Calculated properties

r²SCAN predicts that BeZn3S2Se2 in Cmm2, #35 (-0.5% biaxial strain in the (001) plane) (remark: without LO-TO splitting) has a top optical phonon of 471 cm⁻¹.
HSE06 predicts that CoAgTe4 in P2/m (at 0.5 GPa) (remark: without LO-TO splitting) has a top optical phonon of 258 cm⁻¹.
r²SCAN predicts that PrY3S6 in P21/m (remark: without LO-TO splitting) has a top optical phonon of 347 cm⁻¹.
r2SCAN+rVV10 gives Cu2Al2Te3Se in C2 (remark: without LO-TO splitting) a top optical phonon of 343 cm⁻¹.
r²SCAN gives SiO2 in Cmcm (remark: has imaginary modes; without LO-TO splitting) a top optical phonon of 1266 cm⁻¹. Measurements on SiO2 (rutile (stishovite), P42/mnm) find a highest zone-centre phonon of 967 cm⁻¹ (Raman scattering).
HSE06+D3(BJ) gives CuSnS3 in R-3, #148 (remark: without LO-TO splitting) a top optical phonon of 358 cm⁻¹.
r²SCAN predicts that Ba2Nb5O9 in P4/mmm, #123 (remark: without LO-TO splitting) has a top optical phonon of 623 cm⁻¹.
r²SCAN predicts that WSi2 in Fddd (remark: without LO-TO splitting) has a top optical phonon of 404 cm⁻¹. Measurements on WSi2 (I4/mmm) find a highest zone-centre phonon of 450 cm⁻¹ (film, Raman scattering).
HSE06 predicts that FeNi3Al4 in P4/mmm, #123 (+2.4% biaxial strain in the (100) plane, other dimensions held) (remark: without LO-TO splitting) has a top optical phonon of 404 cm⁻¹.
r²SCAN predicts that K2ReH9 in P-62m, #189 (remark: without LO-TO splitting) has a top optical phonon of 2079 cm⁻¹. In experiments on it, the highest zone-centre phonon is 1994 cm⁻¹ (powder, Raman spectroscopy).
r²SCAN predicts that GeSnO4 in Pmmm, #47 (remark: without LO-TO splitting) has a top optical phonon of 864 cm⁻¹.
PBEsol predicts that TaTe4 in P4/mcc, #124 (remark: without LO-TO splitting) has a top optical phonon of 181 cm⁻¹.
PET-MAD-S 1.6+D3(BJ) (machine-learned potential) gives GeHfO3 in R3m (remark: without LO-TO splitting) a top optical phonon of 667 cm⁻¹.
r2SCAN+rVV10 predicts that TlErTe2 in R-3m, #166 (remark: without LO-TO splitting) has a top optical phonon of 142 cm⁻¹.
r²SCAN gives Ga2AlP3 in P3m1, #156 (on the lattice of Ga2AlAs3) (remark: without LO-TO splitting) a top optical phonon of 415 cm⁻¹.
LDA predicts that β-Cu2HgI4 in I-42m (remark: without LO-TO splitting) has a top optical phonon of 162 cm⁻¹.
AM05 gives In3PSb2 in Imm2, #44 (remark: without LO-TO splitting) a top optical phonon of 297 cm⁻¹.
PBEsol gives TaRhNi4 in F-43m, #216 (-0.75% biaxial strain in the (001) plane) (remark: without LO-TO splitting) a top optical phonon of 448 cm⁻¹.
r2SCAN+U+rVV10 gives FeSb2F8 in P-1 (remark: without LO-TO splitting) a top optical phonon of 549 cm⁻¹.